{"formula": "OsSc2Tl", "sg": "P4/mmm, No. 123", "xc": "DFT-r2SCAN", "Im ε_inter at ħω = 0.5 eV": 42, "Im ε_inter at ħω = 0.75 eV": 17, "Im ε_inter at ħω = 1 eV": 9.5, "Im ε_inter at ħω = 1.25 eV": 12, "Im ε_inter at ħω = 1.5 eV": 31, "Im ε_inter at ħω = 2 eV": 25}
{"formula": "HgIn4P4S", "sg": "R3m", "xc": "r2SCAN+rVV10 and r2SCAN", "11 component of the elastic stiffness tensor in Voigt notation [GPa]": 114, "12 component of the elastic stiffness tensor in Voigt notation [GPa]": 47.0, "13 component of the elastic stiffness tensor in Voigt notation [GPa]": 42.3, "33 component of the elastic stiffness tensor in Voigt notation [GPa]": 127, "44 component of the elastic stiffness tensor in Voigt notation [GPa]": 25.6, "14 component of the elastic stiffness tensor in Voigt notation [GPa]": -10.6}
{"formula": "Na3MoO4Cl", "sg": "P4/nmm", "xc": "DFT-PBE", "lattice parameter a [Å]": 7.593, "c [Å]": 5.402, "lab value": "a = 7.494, c = 5.341 Å (296 K, diffraction)"}
{"formula": "TaTe4", "sg": "P4/mcc, No. 124", "xc": "r2SCAN+rVV10", "Ta-site V_zz [×10²¹ V/m²]": -1.65, "asymmetry parameter of the electric field gradient at Ta": 0.00, "magnitude of the Ta quadrupole coupling constant [MHz]": 126, "highest ν_NQR(Ta) [MHz]": 27.0, "Te-site V_zz [×10²¹ V/m²]": 43.4, "asymmetry parameter of the electric field gradient at Te": 0.28}
{"formula": "AlSi3 on amorphous HfO2", "xc": "DFT-r2SCAN", "remark": "a learned potential made the glass; this method failed a lab check: effective work function on HfO₂", "effective work function (EWF) [eV]": 3.433}
{"formula": "Pm-3m AuZn (111)/R-3m Sb2Te3 (0001) interface", "xc": "r2SCAN+rVV10", "remark": "this method failed a lab check: work of separation", "interfacial work of separation [J/m²]": 0.860}
{"formula": "γ-GaSe", "sg": "R3m", "xc": "r2SCAN+rVV10", "direction-averaged coefficient of linear thermal expansion (CLTE) at room temperature [10⁻⁶/K]": 9.8, "linear thermal expansivity α averaged over the range 300–1000 K [10⁻⁶/K]": 10.2, "full-QHA average linear expansion coefficient α at room temperature [10⁻⁶/K]": 10.5, "average Gruneisen parameter at room temperature": 0.47, "thermal pressure coefficient γ_V at room temperature [MPa/K]": 0.74, "volumetric expansion from zero-point vibrations relative to the static lattice [% of volume]": 0.35, "lab value": "GaSe (phase not stated): linear thermal expansion coefficient = 10.8 10⁻⁶/K (single crystal, 300 K)"}
{"formula": "Ni3Cu", "sg": "P-6m2", "xc": "DFT-r2SCAN", "ω_p [eV]": 4.98, "RMS Fermi velocity [×10⁵ m/s]": 3.84, "λ × ρ_0 [×10⁻¹⁶ Ω m²]": 8.54, "minimum plasma frequency [eV]": 3.50, "largest principal value of ω_p [eV]": 5.57, "product of bulk resistivity and mean free path (ρ_0λ) along the optimal axis [×10⁻¹⁶ Ω m²]": 6.75}
{"formula": "CaGa4Rh", "sg": "Pmma, No. 51", "xc": "DFT-r2SCAN", "11 component of the elastic stiffness tensor in Voigt notation [GPa]": 141, "12 component of the elastic stiffness tensor in Voigt notation [GPa]": 64.6, "13 component of the elastic stiffness tensor in Voigt notation [GPa]": 50.2, "22 component of the elastic stiffness tensor in Voigt notation [GPa]": 133, "23 component of the elastic stiffness tensor in Voigt notation [GPa]": 58.1, "33 component of the elastic stiffness tensor in Voigt notation [GPa]": 133}
{"formula": "Na2AuP", "sg": "Cmcm", "xc": "DFT-r2SCAN", "E_form [eV atom⁻¹]": -0.57}
{"formula": "AlB3N4", "sg": "P-43m, No. 215", "case": "+3% [111] uniaxial strain", "xc": "DFT-PBEsol", "cell volume per atom [Å^3/atom]": 7.1}
{"formula": "AlGeRu2", "sg": "Pmma, No. 51", "xc": "DFT-r2SCAN", "Im ε_inter at ħω = 3 eV": 15, "Im ε_inter at ħω = 5 eV": 6.8}
{"formula": "F6Fr2NbRb", "sg": "Fm-3m, No. 225", "xc": "DFT-r2SCAN", "Nb-projected spin moment magnitude from a calculation with spin-orbit coupling [Bohr magnetons]": 0.99}
{"formula": "B2La3N5", "sg": "P21/c, No. 14", "xc": "DFT-HSE06", "theoretical direct band gap [eV]": 2.09, "theoretical band gap including spin-orbit coupling [eV]": 2.01}
{"formula": "interface between Ir (111) and MgO (110)", "xc": "r2SCAN+rVV10", "remark": "this method failed a lab check: a work of adhesion's change between two substrates", "interfacial work of separation [J/m²]": 2.16, "work of adhesion W_ad (at most 2γ_metal) [J/m²]": 2.16, "Young contact angle θ_Y [°]": 105}
{"formula": "NaAgCdF4", "sg": "Imma", "xc": "DFT-r2SCAN", "electron DOS effective mass [mₑ]": 0.54, "effective density of states in the conduction band at room temperature [per cm³]": 1e+19, "energy separation to the next conduction band [eV]": 4.14, "hole mass [mₑ]": 14, "hole DOS effective mass [mₑ]": 16, "effective DOS N_v (T = 300 K) [per cm³]": 1.6e+21}
{"formula": "Mo2Sb3", "sg": "R-3c, No. 167", "xc": "v2-sregTM", "DOS within ~0.2 eV of E_F [states/eV per atom]": 0.977}
{"formula": "AgInIrMg", "sg": "F-43m, No. 216", "case": "(110)-oriented surface, 9.1 Å slab", "xc": "DFT-HSE06", "remark": "doubtful", "workfunction [eV]": 4.29}
{"formula": "Ba4Nb3O12Pu", "sg": "Im-3m, No. 229", "xc": "r2SCAN+U", "theoretical band gap E_g [eV]": 0.00}
{"formula": "InLiO4Sn", "sg": "Imma, No. 74", "xc": "DFT-r2SCAN", "m_e* [mₑ]": 0.35}
{"formula": "P21/c GeS2 (001)/I222 Ag2BaSnS4 (010) interface", "xc": "r2SCAN+rVV10", "interfacial work of separation [J/m²]": 0.23, "d_min (film–substrate) [Å]": 3.22, "interfacial dipole energy [eV]": -0.18}
{"formula": "Hf2N2Se", "sg": "P63/mmc, No. 194", "case": "substitutional terbium impurity at the hafnium site, growth conditions most conducive to defect formation", "xc": "r2SCAN with HSE06 band edges", "defect formation energy ΔH_D,q (q = 0, E_F = E_V) [eV]": 1.45, "defect formation energy ΔH_D,q (q = -1, E_F = E_V) [eV]": 1.46}
{"formula": "FeGe2Mg6", "sg": "P-62m, No. 189", "case": "under biaxial strain of -1.5% in the (11-20) plane", "xc": "HSE03", "theoretical band gap E_g [eV]": 0.00}
{"formula": "Ca2Ir2MgSn3", "sg": "Cm, No. 8", "xc": "DFT-r2SCAN", "Mg-site V_zz [×10²¹ V/m²]": 1.89, "asymmetry parameter of the electric field gradient at Mg": 0.26, "magnitude of the Mg quadrupole coupling constant [MHz]": 9.10, "highest ν_NQR(Mg) [MHz]": 2.69}
{"formula": "AsBiO5Pb", "sg": "C2/m, No. 12", "xc": "DFT-r2SCAN", "electron mass 12° off the a-axis [mₑ]": 0.29, "conduction-band effective mass along b [mₑ]": 0.41, "electron effective mass at 12° from the normal to the ab plane [mₑ]": 2.1}
{"formula": "Al7Au2Ca3", "sg": "R-3m, No. 166", "xc": "DFT-r2SCAN", "minimum gold–aluminum bond distance d_min [Å]": 2.65, "smallest aluminum–aluminum separation d_min [Å]": 2.76, "minimum calcium–gold bond distance d_min [Å]": 3.24, "minimum calcium–aluminum bond distance d_min [Å]": 3.27}
{"formula": "orthorhombic BLaO3", "xc": "DFT-r2SCAN", "theoretical density [g cm⁻³]": 5.30, "decomposition energy ΔE_d (compound minus competing phases) [meV/atom]": -69, "crystal binding energy relative to isolated atoms [eV atom⁻¹]": 7.07, "lab value": "BLaO3 (high-temperature monoclinic, P21/m): density = 5.12 g/cm³ (X-ray density)"}
{"formula": "Ag2Ca3Sn", "sg": "P4/mmm, No. 123", "xc": "DFT-r2SCAN", "abs. cross section per particle volume (small sphere in water, 400–700 nm) [μm²/μm³]": 34, "abs. cross section per particle volume (small sphere in water, 700–1350 nm) [μm²/μm³]": 4.3}
{"formula": "C6H8MnO4", "sg": "C2/c, No. 15", "xc": "r2SCAN+rVV10", "44 component of the elastic stiffness tensor in Voigt notation [GPa]": 9.2, "55 component of the elastic stiffness tensor in Voigt notation [GPa]": 19.0, "66 component of the elastic stiffness tensor in Voigt notation [GPa]": 19.9, "15 component of the elastic stiffness tensor in Voigt notation [GPa]": 10.6, "25 component of the elastic stiffness tensor in Voigt notation [GPa]": 9.4, "35 component of the elastic stiffness tensor in Voigt notation [GPa]": 4.1}
{"formula": "CuRuScZr", "sg": "F-43m, No. 216", "xc": "DFT-r2SCAN", "abs. cross section per particle volume (small sphere in water, 400–700 nm) [μm²/μm³]": 15, "abs. cross section per particle volume (small sphere in water, 700–1350 nm) [μm²/μm³]": 5.8}
{"formula": "AgF4Mn", "sg": "P21/c, No. 14", "case": "(10-1)-oriented surface", "xc": "r2SCAN+U", "surface energy γ [J/m²]": 0.46}
{"formula": "orthorhombic BeSiN2", "sg": "Pna21", "case": "(010) surface, 11.5 Å film", "xc": "PET-OMat-S (machine-learned potential)", "surface energy γ [J/m²]": 2.39}